Simulation summary

SrMg2N2 (P-3m1, No. 164), Al substituting for Mg (Al_Mg) by DD-RSH-CAM → (+/0) thermodynamic transition level above the valence band edge 3.32 eV, (+/0) thermodynamic transition level below the conduction band edge 0.01 eV
zircon-type HfSiO4(101) with a hexagonal NbAu2(11-20) overlayer by r²SCAN+rVV10 (remark: this method failed a lab check: work of separation) → W_sep 1.61 J m-2
LaNi4Au (P-6m2, No. 187) by DFT (r2SCAN) → Ni–Ni nearest-neighbor distance 2.45 Å, shortest Ni–Au bond length 2.56 Å, shortest La–Ni bond length 2.98 Å
discandium trisulfide (C2/m, No. 12) by DFT (r2SCAN) → band-gap shift per unit pressure -57.3 meV/GPa, computed hydrostatic deformation potential of the gap (dE_g/dlnV) 3.51 eV, computed dE_g^dir/d ln V 1.36 eV, bulk modulus under hydrostatic loading 61.3 GPa
Cs7Cu6F19 (P21/c, No. 14) by DFT (r2SCAN) → m*_DOS (electrons) 20 m_e, effective conduction band density of states (300 K) 2.2e+21 per cm³, CB1–CB2 separation within the CBM spin channel 0.00 eV, hole effective mass 12 m_e, hole DOS effective mass 8.9 m_e, N_v at 300 K 6.6e+20 per cm³
YLaAgCu (F-43m, No. 216) by hybrid DFT (HSE06) → computed band gap E_g 0.00 eV
MgV6O15 (Cm, No. 8) by DFT (r2SCAN) (remark: the magnetic order is undecided) → maximum local magnetic moment 0.47 μB, spontaneous magnetization 0.09 T, absolute value of the spin polarization at E_F 95 %, E(lowest non-FM order) − E(FM) 1 meV per magnetic atom
SrLaPt2 (Amm2) by DFT (r2SCAN) → L* 73, CIE 1976 a* coordinate 0.00, b* -3, chroma (C*_ab) 3
(11-1)-oriented AgGaSeS surface (Cc, No. 9), terminated by Ag over S, from the bulk band edges by DFT (r2SCAN) → surface electron affinity χ 4.33 eV
strontium titanium oxide (R-3c, No. 167), Ti vacancy defect (Vac_Ti) by r²SCAN with HSE06 band edges (remark: further charges may be stable; By its imaginary polar vibration the perfect crystal would distort at 0 K, and these numbers are for the undistorted form) → (2+/+) thermodynamic transition level above the valence band edge 0.90 eV, (2+/+) thermodynamic transition level below the conduction band edge 2.50 eV, (+/4−) thermodynamic transition level above the valence band edge 1.09 eV, (+/4−) thermodynamic transition level below the conduction band edge 2.31 eV
orthorhombic bismuth triselenide, Bi self-interstitial (Bi_i), in the growth limit that most favours this defect by r²SCAN+rVV10 with HSE06 band edges → defect formation energy at the valence band maximum (q = +3) -1.04 eV, defect formation energy at the valence band maximum (q = +2) 0.02 eV, defect formation energy at the valence band maximum (q = +1) 0.90 eV
YPSe3S (P-1, No. 2) by hybrid DFT (HSE06) → computed band gap E_g 2.15 eV
Ga0.246Al0.754P (F-43m, No. 216), disordered solid solution by DFT (r2SCAN) → ΔE_f -0.69 eV/atom
BiMn3O8 (P4332) by r²SCAN+U → band-gap shift per unit pressure 0.6 meV/GPa, computed hydrostatic deformation potential of the gap (dE_g/dlnV) -0.06 eV, computed dE_g^dir/d ln V -3.72 eV, logarithmic volume derivative of the magnetic moment 0.57, bulk modulus under hydrostatic loading 97.1 GPa
antifluorite dimagnesium germanide (Fm-3m, No. 225) by hybrid DFT (HSE06) → computed band gap E_g 0.52 eV; vs observed: band gap 0.54 eV (polycrystal)
CaCoRuAs2 (I-4m2) by DFT (r2SCAN) → calcium 3d density of states at the Fermi energy per eV per calcium atom 0.32, cobalt 3d density of states at the Fermi energy per eV per cobalt atom 0.52, ruthenium 4d density of states at the Fermi energy per eV per ruthenium atom 0.46, arsenic 4s density of states at the Fermi energy per eV per arsenic atom 0.031, arsenic 4p density of states at the Fermi energy per eV per arsenic atom 0.23
SrIrZnO5 (C2/c), Cd substituting for Zn, 1 in 4 by optB88-vdW → density of electronic states g(E) within roughly 0.4 eV on either side of the Fermi level 0.615 states/eV per atom, degree of spin polarisation around E_F -4.44 %, total spin moment m_s of the cell 6.11 μB, largest single-site spin moment (m_max) 0.739 μB
crystalline MoN/HfO2 stack, with 4.5 O/nm² at the interface by r²SCAN with HSE06 band edges (remark: a learned potential made the glass; doubtful) → p-type Schottky barrier 3.072 eV
Zr2ZnAl3 (R-3m, No. 166) by r²SCAN+SOC → ΔE_f -0.59 eV/atom
AgAl3 (R-3m) by DFT (r2SCAN) → K_0 97 GPa
CaMg2Sb2 (P-3m1), +3% biaxial strain in the (0001) plane by DFT (PBEsol) → out-of-plane strain normal to (0001) -2.001 %
wurtzite aluminium nitride (P63mc, No. 186), Si–Zr complex (Si_Al–Zr_Al) by PBE0 (remark: the host may rearrange around Si_Al–Zr_Al(-1); the host may rearrange around Si_Al–Zr_Al(-2)) → (−/2−) thermodynamic transition level above the valence band edge 5.72 eV
Bi4W2O11Te (P2/c, No. 13), gap: HSE06, wavelength: 248, period: 100, width: 30, height: 150 by r²SCAN with the gap of HSE06, with independent particles → film RI at 248 nm 2.94, 248 nm k value of the film 1.80
Sc3InAlN5 (R3m, No. 160) by PET-OMAD-S (machine-learned potential) (remark: without LO-TO splitting) → ω_max(Γ) 675 1/cm
CuInTiS4 (Imma) by HSE06 with spin–orbit coupling → intrinsic Seebeck coefficient at 300 K 42 uV/K, intrinsic Seebeck coefficient at 600 K -26 uV/K, intrinsic Seebeck coefficient at 900 K -25 uV/K
Nb4Mo3Ni2 (P-3m1), -0.75% uniaxial strain along [1-100] by DFT (r2SCAN) → unit-cell parameter a 4.411 Å, c 8.313 Å, calculated density 9.160 g/cm3, average nearest-neighbor distance 2.643 Å, distance from niobium to the closest atom in its first coordination shell 2.638 Å, largest Nb–ligand distance in the first coordination shell 3.198 Å
Sr5LaN4 (C2/m, No. 12), biaxial ε_∥ = +1%, (100) plane by PET-MAD-S 1.6 (machine-learned potential) → V/N 24.1 Å3/atom
K5CuSb2 (R-3m, No. 166), calculated at 300 K by r²SCAN+rVV10 → lattice component of thermal conductivity (κ_l) 0.54 W/(m·K), κ_L (isotopically pure) 0.54 W/(m·K), lattice thermal conductivity at a grain size of 100 nm 0.50 W/(m·K), phononic thermal diffusivity 0.46 mm²/s, volumetric heat capacity at constant volume 1.16 MJ/(m³ K), C_v-weighted anharmonic phonon linewidth as % of frequency 7.1
SrBiS2F (P4/nmm, No. 129), H interstitial (H_i), in the growth limit that most favours this defect by r²SCAN+rVV10 with HSE06 band edges (remark: By its imaginary polar vibration the perfect crystal would distort at 0 K, and these numbers are for the undistorted form) → midgap formation energy 0.35 eV
cubic PbS(111) grown on rhombohedral MoS2(0001) by r²SCAN+rVV10 with HSE06 band edges → valence band offset ΔE_v (positive if lower in MoS2) 1.12 eV
calcite-type vanadium(III) borate (R-3c, No. 167), using the r2SCAN+U-optimized structure by G0W0 from r²SCAN+U → computed smallest direct gap 2.46 eV
La3Fe2Sn4 (C2/m, No. 12) by DFT (r2SCAN) (remark: metallic, and in good metals electrons carry most of the heat) → ratio of bulk modulus to shear modulus 2.05, v_l 3.89 km s⁻¹, transverse sound velocity 2.11 km s⁻¹, Debye velocity 2.36 km s⁻¹, θ_Debye 236 K, minimum lattice thermal conductivity 0.51 W/(m·K)